Computed values

r²SCAN+rVV10 gives UK3Sb3Se8 (R-3m) a net magnetization of 0.0 μ_B/atom. r²SCAN shifted to the HSE06 gap predicts that cobalt arsenide sulfide (CoAsS) (Pmn21) has a calculated excess of the optical onset over the energy gap of 0.99 eV, an absorption threshold for vertical transitions at α = 10 μm⁻¹ of 2.12 eV, an absorption coefficient at 589 nm from direct transitions of 9.1 per μm and an ideal PCE at 0.5 μm absorber thickness (direct transitions only) of 9.2 %. PBEsol predicts that Ga2NbTi8SbH3 (100) (P4/mmm) has a specific surface energy of 1.8 J m⁻². r²SCAN+rVV10 predicts that Bi2La4N2Se (C2/m) has a bismuth 6p occupation number per atom of 3.6, a normalized first moment of the occupied Bi 6p projected density of states about EF of -1.99 eV, a nitrogen 2p occupation number per atom of 3.8, a normalized first moment of the occupied N 2p projected density of states about EF of -2.56 eV, a selenium 4p occupation number per atom of 4.5 and a normalized first moment of the occupied Se 4p projected density of states about EF of -3.78 eV. OFR2 gives AuPt2Ni2Sc (Imm2) (+1.6% equibiaxial strain in (001)) a calculated E_gap of 0.0 eV. r2SCAN gives NaErPO4F (C2/m) an electron density-of-states effective mass of 0.50 m₀, a NC (300 K) of 8.9e+18 cm^-3, a CB1–CB2 separation of 1.09 eV, a hole eff. mass of 6.9 m₀, a hole DOS mass mdh of 13 m₀ and a valence-band effective DOS at 300 K of 1.1e+21 cm^-3. r2SCAN gives La3Ge2 (P4/mbm) an E_above_hull of 68 meV/atom, a cohesive energy of 4.75 eV atom⁻¹ and a ρ of 6.44 g/cc. r²SCAN+rVV10 gives Sc4Te5Se (100) (C2/m) (terminated by ScTe2 over Sc2TeSe) a vertical relaxation of surface tellurium (negative towards the centre of the slab) of 0.06 angstrom and a vertical relaxation of surface scandium (negative towards the centre of the slab) of -0.24 angstrom. r²SCAN+rVV10 gives HfRaTe3 (Pnma) a shear modulus G of 24 GPa and a Young modulus of 61 GPa. HSE06 + spin-orbit coupling predicts that holes in CaZn2N2 (P-3m1) has a maximum power factor per unit relaxation time (PF/τ) for Seebeck magnitudes ≥ 100 μV/K at 300 K of 8.4 ×10¹⁰ W/(m K² s). r2SCAN predicts that KGdTe2 (R-3m) has a largest on-site spin moment of 7.059 μB. r2SCAN predicts that Cu3SeS2 (Cmcm) has a CIE L* of 53, a CIE a* of -5, a CIELAB b* of -11 and a chroma in the CIE L*a*b* colour space of 12. r2SCAN gives NiSc2Mg2 (I4/mmm) (+1% equibiaxial strain in (001)) a N(E) within ~0.2 eV of EF of 0.495 states/eV per atom, an energy relative to the unstrained structure of 1.103 meV/atom and a mean in-plane stress (negative in compression) of 0.992 GPa. LDA gives Ge3Sn2SeTe4 (Imm2) (remark: doubtful: the gap is so narrow that the bands may be crossed or inverted) a calculated minimum direct band gap of 0.039 eV. HSE06 gives Al4As2S3 (Pca21) a calculated minimum vertical gap between the valence and conduction bands of 3.31 eV. r2SCAN predicts that β-tantalum oxide nitride (P21/c) has a ρ of 10.95 g/cc, an energy relative to the most stable decomposition products of -55 meV/atom and a cohesive energy of 7.34 eV atom⁻¹. r2SCAN predicts that Sn3IrLa3Ge2 (P-62m) has a ρ of 8.13 g/cc. r²SCAN+SOC gives GaAl15Ti4Hf4 (Cm) (widely separated impurity pair) a N(E) within ~0.4 eV of EF of 0.367 states/eV per atom. r²SCAN+rVV10 predicts that titanium disulphide (TiS2) (P63/mmc) has an electron density-of-states effective mass of 1.8 m₀, a NC (300 K) of 5.9e+19 cm^-3, a CB1–CB2 separation of 0.16 eV, a hole eff. mass of 0.25 m₀, a hole DOS mass mdh of 0.77 m₀ and a valence-band effective DOS at 300 K of 1.7e+19 cm^-3. r²SCAN+U gives A-site-ordered perovskite Fe4Cu3YO12 a net magnetization of 0.0 μ_B/atom. r2SCAN predicts that P-phase sodium metaniobate (Pbcm) has a mean atomic volume of 12 Å^3/atom. In the lab, it shows a volume of 11.88 Å³/atom (diffraction). r2SCAN gives Y2Ge3 (101) (Immm) (terminated by Y over 2 Ge) a work function of 2.9 eV. r²SCAN shifted to the HSE06 gap + spin-orbit coupling gives PaCa2Cs3Te6 (C2/m) a refractive index n (λ → ∞) of 2.33, a high-frequency dielectric constant ε∞ of 5.44, a refractive index at 589 nm of 2.63, a Δn(λ → ∞) of 0.064, a birefringence Δn at 589 nm of 0.151 and an absorption threshold for vertical transitions at α = 1 μm⁻¹ of 2.21 eV. r²SCAN+rVV10 gives Sr6PoSe5 (C2/m) a calculated smallest same-k valence-to-conduction gap with SOC of 2.31 eV.